{"formula": "Bi2TlMg2Rb", "sg": "P4mm", "xc": "r2SCAN+rVV10", "computed energy gap [eV]": 0.53}
{"formula": "Al2ZnLaSi", "sg": "Fmm2", "xc": "HSE", "computed energy gap [eV]": 0.00}
{"formula": "Ga2La3Si4", "sg": "C2/m", "xc": "r²SCAN", "computed energy gap [eV]": 0.00}
{"formula": "ZrMnGa", "sg": "Imma", "xc": "r²SCAN", "computed energy gap [eV]": 0.00}
{"formula": "Si3C", "sg": "P-4m2", "case": "+1.6% biaxial strain in the (001) plane", "xc": "HSE", "computed energy gap [eV]": 0.00}
{"formula": "CuH8C10O4F6", "sg": "P-1", "xc": "HSE", "computed energy gap [eV]": 3.86}
{"formula": "Cu3K3P2", "sg": "R-3m", "case": "pressure: 2 GPa", "xc": "revTPSS", "computed energy gap [eV]": 1.23}
{"formula": "Ba3V2O8", "sg": "R-3m", "case": "on the r2SCAN structure", "experiment": "band gap 3.8 eV (powder, diffuse reflectance)", "xc": "PBE0", "computed energy gap [eV]": 6.15}
{"formula": "SmNaP2S6", "sg": "P21/c", "xc": "DFT-LDA", "remark": "4f levels left out", "computed energy gap [eV]": 2.59}
{"formula": "tetragonal TiBaO3", "case": "[110] axis strained uniaxially by +1.2%", "experiment": "unstrained TiBaO3 (perovskite, P4mm): band gap 3.3 eV (approximate)", "xc": "HSE", "computed energy gap [eV]": 3.12}
{"formula": "KB3O5", "sg": "P21/c", "xc": "r2SCAN0", "computed energy gap [eV]": 8.09}
{"formula": "Al2Ag2TaGe", "sg": "I4/mmm", "xc": "HSE", "computed energy gap [eV]": 0.00}
{"formula": "AlN3H9Cl3", "sg": "P-1", "xc": "r2SCAN+rVV10", "computed energy gap [eV]": 5.60}
{"formula": "Cu6KCl12", "sg": "R-3", "xc": "HSE", "computed energy gap [eV]": 0.00}
{"formula": "ordered In0.5Ga0.5S", "sg": "R3m", "case": "in the unit cell of InGaSe2", "xc": "HSE06+D3(BJ)", "computed energy gap [eV]": 1.45}
{"formula": "Pu3Cs2Se6", "sg": "C2/m", "xc": "HSE", "computed energy gap [eV]": 0.84}
{"formula": "CuNbSi", "sg": "I4/mmm", "xc": "r²SCAN", "computed energy gap [eV]": 0.00}
{"formula": "PdNa4GeO6", "sg": "C2", "xc": "HSE", "computed energy gap [eV]": 3.32}
{"formula": "Cu8HgCd15In7BS32", "sg": "P1", "xc": "r2SCANh", "computed energy gap [eV]": 1.36}
{"formula": "Rb6H5I", "sg": "C2/m", "xc": "HSE", "computed energy gap [eV]": 4.48}
{"formula": "Ag4S3O3", "sg": "P1", "case": "(100) biaxial strain, ε = -2%", "xc": "GW (G0W0@HSE06)", "remark": "doubtful", "computed energy gap [eV]": 1.07}
{"formula": "ordered Hf0.5Ti0.5GeO4", "sg": "Cmm2", "case": "in the unit cell of HfSnGe2O8", "xc": "DFT-LDA", "computed energy gap [eV]": 1.50}
{"formula": "OsLuPO", "sg": "P4/nmm", "xc": "r²SCAN", "computed energy gap [eV]": 0.00}
{"formula": "A15 SnNb3", "sg": "Pm-3n", "case": "uniaxially strained by +2% along [111], zero transverse strain", "experiment": "unstrained SnNb3 (A15, Pm-3n): band gap 0 eV (a metal, no gap)", "xc": "HSE", "computed energy gap [eV]": 0.00}
{"formula": "MnMgF6", "sg": "Fm-3m", "case": "+−+− spin arrangement", "xc": "HSE12", "computed energy gap [eV]": 5.74}
{"formula": "TiAl2S4", "sg": "Pnma", "xc": "HSE06+D3", "computed energy gap [eV]": 1.59}
{"formula": "rhombohedral B4C", "experiment": "band gap 2.1 eV (rhombohedral, 298 K, listed as direct)", "xc": "B3LYP", "computed energy gap [eV]": 3.06}
{"formula": "C20H14CdN16S2", "sg": "P-1", "xc": "HSE", "computed energy gap [eV]": 3.67}
{"formula": "CsCl-type RhY", "xc": "DFT-LDA", "computed energy gap [eV]": 0.00}
{"formula": "Hf2CTe", "sg": "P63/mmc", "xc": "HSE", "computed energy gap [eV]": 0.00}
{"formula": "Pd4LaSb", "sg": "Cmmm", "xc": "HSE", "computed energy gap [eV]": 0.00}
{"formula": "CdMnOS", "sg": "Pmmn", "case": "spins parallel", "xc": "OFR2", "computed energy gap [eV]": 0.00}